For No, the first ionization potential is 6.63 eV.

The first ionization potential of the Lr atom is 4.96 eV.